First-principles data

Compound  Space group  System  Method  Remark  Result  expt.
lead sulfide  P21/m, No. 11  under 3 GPa  HSE06  -  calculated smallest direct gap 1.166 eV  PbS (rocksalt, Fm-3m) at ambient pressure: smallest direct gap = 0.41 eV (300 K, direct)
InScSe2  P63/mmc, No. 194  +1% isotropic strain within the (0001) plane  HSE06  -  calculated smallest direct gap 1.665 eV; energy relative to the unstrained cell 1.386 meV/atom; mean in-plane stress, positive in tension 0.859 GPa  -
Ga5As3Se3  Pmm2, No. 25  -  HSE06  -  calculated smallest direct gap 1.455 eV  Ga2.5As1.5Se1.5 (alloy, sphalerite, F-43m): band gap = 1.6 eV (conductivity and Hall vs temperature)
CdLi4N2  C2/m, No. 12  -  HSE06  -  calculated smallest direct gap 2.425 eV; hole mass (harmonic mean over directions) 1.098 m_e; median energy of the optical transitions 4.891 eV  -
PbWO4  P213, No. 198  with the lattice vectors of WSnO4  HSE06  -  calculated smallest direct gap 5.682 eV  unstrained PbWO4 (I41/a): optical gap = 4.3 eV (exciton peak from polarized reflectivity)
CdSrH4F8  F222, No. 22  -  PBEsol  -  calculated smallest direct gap 5.730 eV  -
cesium hexafluoroaurate  R-3m, No. 166  -0.5% isotropic strain within the (0001) plane  HSE06  -  calculated smallest direct gap 4.745 eV  -
ordered Sc0.6Al0.4N  R-3m, No. 166  (0001)-plane biaxial strain: +3%, cell clamped out of plane  GW (G₀W₀@r²SCAN)  -  calculated smallest direct gap 2.972 eV  -
Be2Hg3S5  R3m, No. 160  -3% uniaxial strain parallel to [0001]  HSE06  -  calculated smallest direct gap 1.273 eV  -
monoclinic GaTe  C2/m  -  HSEsol  -  calculated smallest direct gap 1.643 eV  band gap = 1.8 eV (layered, 0 K)
Bi3SbSe6  P21/m  -  r²SCAN  -  calculated smallest direct gap 1.004 eV  -
Sr2MgCl6  C2/m  -  DD-r²SCANH  -  calculated smallest direct gap 7.294 eV; median energy of the optical transitions 12.58 eV  -
InAgTe2O8  C2/m, No. 12  with the lattice vectors of AgInSe2O8  HSE03  -  calculated smallest direct gap 1.591 eV  -
ordered In0.625Al0.375P0.5Sb0.5  R3m, No. 160  +1.6% isotropic strain within the (0001) plane  HSEsol  -  calculated smallest direct gap 0.213 eV; energy relative to the unstrained cell 5.647 meV/atom; mean in-plane stress, positive in tension 2.010 GPa  -
CuAu-ordered CuInS2  P-4m2  -  revTPSS  doubtful: the gap is so narrow that the bands may be crossed or inverted  calculated smallest direct gap 0.034 eV  CuInS2 (I-42d): band gap = 1.53 eV (bulk)
C5H4N2O3Se2  P-1, No. 2  -  HSE06+D3(BJ)  -  calculated smallest direct gap 3.308 eV  -
TiSTe  I212121, No. 24  -  PBEsol  -  calculated smallest direct gap 0.703 eV  -
ordered GaP0.8As0.2  I-4m2, No. 119  -  HSE06  -  calculated smallest direct gap 2.194 eV  GaP0.8As0.2 (alloy, F-43m): smallest direct gap = 2.44 eV (polycrystal, 1e+17 carriers per cm³, 300 K, electroreflectance)
pseudocubic cadmium indium selenide  -  -  AM05  -  calculated smallest direct gap 0.924 eV  smallest direct gap = 1.72 eV (photocurrent spectral response in a photoelectrochemical cell)
Sn2Pb3Se4Te(11-20) surface  R3m, No. 160  8.6 Å thick film  r²SCAN+rVV10  -  calculated smallest direct gap 1.155 eV  -
C18H8Se4  P21/c  on the lattice of C18H8S4  HSE06+D3  -  calculated smallest direct gap 2.382 eV; hole mass (harmonic mean over directions) 1.018 m_e  -
Ge6Se2Te3S  C2, No. 5  with the lattice vectors of Sn6Se2Te3S  sX-LDA  -  calculated smallest direct gap 0.768 eV  -
Sc2B3N5  I-4m2  at 2 GPa  HSE06  -  calculated smallest direct gap 1.256 eV  -
HgAgSI  Pmma, No. 51  +0.8% isotropic strain within the (001) plane  HSE06  -  calculated smallest direct gap 2.371 eV; hole mass (harmonic mean over directions) 1.308 m_e  -
ilmenite-type sodium niobate  -  (0001)-plane biaxial strain: +2%, cell clamped out of plane  GLLB-SC  -  calculated smallest direct gap 6.592 eV  unstrained NaNbO3 (Pbcm): smallest direct gap = 4.45 eV (295 K, spectroscopic ellipsometry)
AgBa2Sb  R3m, No. 160  -  HSE06  -  calculated smallest direct gap 1.134 eV  -
YHBrI  P63mc, No. 186  under 3 GPa  evGW@r²SCAN  -  calculated smallest direct gap 5.320 eV  -
thiourea phase I (CH4N2S)  -  under 2 GPa  r²SCAN+D3(BJ)-ATM  -  calculated smallest direct gap 3.592 eV  -
ordered Si0.25Ge0.75O2  C2/m, No. 12  -  r²SCANh  -  calculated smallest direct gap 4.186 eV  -
Al2CuAgO4  P-6m2, No. 187  -1.2% isotropic strain within the (0001) plane  TASK  -  calculated smallest direct gap 2.495 eV  -
ordered Zr0.5Ti0.5Se2  P2/m, No. 10  -  mBEEF  -  calculated smallest direct gap 0.343 eV  -
Ba3CaHf2O8  P-3m1  -  M05-2X  -  calculated smallest direct gap 8.133 eV  -